orthorhombic CaNiIr (Imma, No. 74) was studied in PBEsol, where its volume per atom equals 16.1 Å³ per atom.

Within r²SCAN+rVV10, trigonal MgBe₂P₂ (P-3m1, No. 164) is found to have a volume per atom of 14.2 Å³ per atom.

monoclinic SrAgZnF₆ (C2/c, No. 15) was studied in r2SCAN, where its bulk-to-shear modulus ratio equals 3.23, its longitudinal sound velocity equals 4.45 km s⁻¹, its shear-wave speed cs equals 2.08 km s⁻¹, its mean sound speed equals 2.35 km s⁻¹, its Debye temperature θD equals 281 K and its minimum lattice thermal conductivity equals 0.78 W/(m·K).

Within r²SCAN+D3(BJ), TiPt2Se6 (P-3m1) (at 8 GPa) (remark: without LO-TO splitting) is found to have a maximum zone-center phonon frequency (no LO-TO splitting) of 322 cm-1.

Within HSE06, electrons in LiSmCu2P2 (P-3m1) is found to have a maximum power factor divided by relaxation time at 300 K of 2.2 ×10¹⁰ W/(m K² s), a maximum power factor divided by relaxation time at 600 K of 7.8 ×10¹⁰ W/(m K² s) and a maximum power factor divided by relaxation time at 900 K of 16 ×10¹⁰ W/(m K² s).

Na on Si's site in beta-Si3N4 (P63/m) was studied in DD-RSH-CAM, where its charge-state transition level (1−/0) referenced to the VBM equals 1.81 eV, its charge-state transition level (1−/0) under the CBM equals 5.10 eV, its charge-state transition level (2−/1−) referenced to the VBM equals 2.57 eV, its charge-state transition level (2−/1−) under the CBM equals 4.35 eV, its charge-state transition level (3−/2−) referenced to the VBM equals 3.07 eV and its charge-state transition level (3−/2−) under the CBM equals 3.84 eV.

F-43m CdSe(110) on Fm-3m Rb2O(110), fit 2 was studied in r²SCAN+rVV10 with HSE06 band edges, where its Ev(CdSe) - Ev(Rb₂O) equals -0.675 eV and its Ec(CdSe) - Ec(Rb₂O) equals -2.03 eV.

A P dopant on a Ge site in orthorhombic Ru₂Ge₃ (site 8d at 0.07 0.22 0.96, in the growth that favours it most) was studied in r²SCAN with HSE06 band edges, where its defect formation energy at mid-gap equals 0.52 eV.

Within r²SCAN + SOC, KCuTiBr6 (C2) is found to have a hole-band spin splitting of 11 meV and a spin splitting of the conduction band of 4 meV.

Li2(OH)Cl (P4mm) was studied in r²SCAN+rVV10, where its nearest-neighbour O–H distance equals 0.97 angstrom, its nearest-neighbour Li–O distance equals 1.97 angstrom and its nearest-neighbour Li–Cl distance equals 2.48 angstrom.

Within r2SCAN, rhombohedral SrCaSeS (R3m, No. 160) (remark: signs depend on the cell's orientation) is found to have a d33 coefficient for second-harmonic generation of 0.13 pm/V, a d22 coefficient for second-harmonic generation of -0.11 pm/V and a d31 coefficient for second-harmonic generation of 0.08 pm/V.

Al2Te2IBr (Cm) was studied in r²SCAN+rVV10, where its hole eff. mass (b direction) equals 0.39 m_e, its hole effective mass at 19° from the c* axis equals 2.6 m_e and its hole mass 19° off the a-axis equals 4.5 m_e.

Within TPSSh, CuCd2As2O8 (P-1) is found to have a calculated Eg of 2.63 eV.

Within HLE17, In2BiSbSe4Te2 (Cm) (remark: doubtful) is found to have an effective mass of electrons of 0.32 m_e.

Within r²SCAN+U, tetragonal CoMnCrO₄ (P4₁22, No. 91) (at 300 K) is found to have a median mean free path (MFP) of heat-conducting phonons of 130 nm, a median speed of heat-carrying phonons of 3.8 km s⁻¹ and a median lifetime of heat-carrying phonons of 31 ps.

trigonal In₃Ga₃S₃TeSe₂ (P31m, No. 157) was studied in HSE06+D3(BJ), where its excess enthalpy over a mechanical mixture of P3m1 InGaSSe and P3m1 InGaSTe equals -0.550 meV per atom.

Within r2SCAN, the (100) surface of In4GaP4As (I-4m2) (4.1 Å film) (remark: doubtful: it includes the strain energy of another functional's geometry) is found to have an E_surf of 0.57 J m⁻².

Within r2SCAN, NaYAs2O7 (C2) is found to have an n-type DOS effective mass of 0.52 m_e, an effective conduction band density of states (300 K) of 9.5e+18 cm^-3, a CB1–CB2 separation of 2.30 eV, a hole effective mass of 4.6 m_e, a mh* (DOS) of 5.4 m_e and a hole effective density of states (Nv) at 300 K of 3.1e+20 cm^-3.

orthorhombic LuTiO₃ (Pnma, No. 62) was studied in r²SCAN+U, where its EFG tensor eigenvalue Vzz for Lu equals -19.3 ×10²¹ V/m², its asymmetry parameter of the electric field gradient at Lu equals 0.70, its Lu NQCC (absolute value) equals 1626 MHz, its maximum lutetium nuclear quadrupole resonance (NQR) frequency equals 330 MHz, its EFG tensor eigenvalue Vzz for Ti equals 7.12 ×10²¹ V/m² and its asymmetry parameter of the electric field gradient at Ti equals 0.62.

Within r2SCAN, monoclinic Ti₇P₄ (C2/m, No. 12) is found to have a ⟨q_Bader⟩(Ti) of 1.12 e and a ⟨q_Bader⟩(P) of -1.97 e.

rhombohedral Eu₂Mn₅Al₁₂ (R-3m, No. 166) was studied in r2SCAN, where its bulk modulus equals 81 GPa.

Within SOGGA, trigonal CuSbF₆ (P-31c, No. 163) is found to have a DOS near EF (about ±0.4 eV) of 0.593 states/eV per atom.

Mg2(BO3)F (Pnma) (at 300 K) was studied in r2SCAN, where its lattice thermal conductivity (κl) along [100] equals 8.4 W/(m·K), its κ_lat (b axis) equals 13 W/(m·K) and its κph ∥ c equals 7.4 W/(m·K).

As measured, ZrRuSi (P-62m) has a volume of 15.78 Å³/atom (diffraction). orthorhombic ZrRuSi (Pnma, No. 62) was studied in PBEsol, where its volume per atom equals 15.8 Å³ per atom.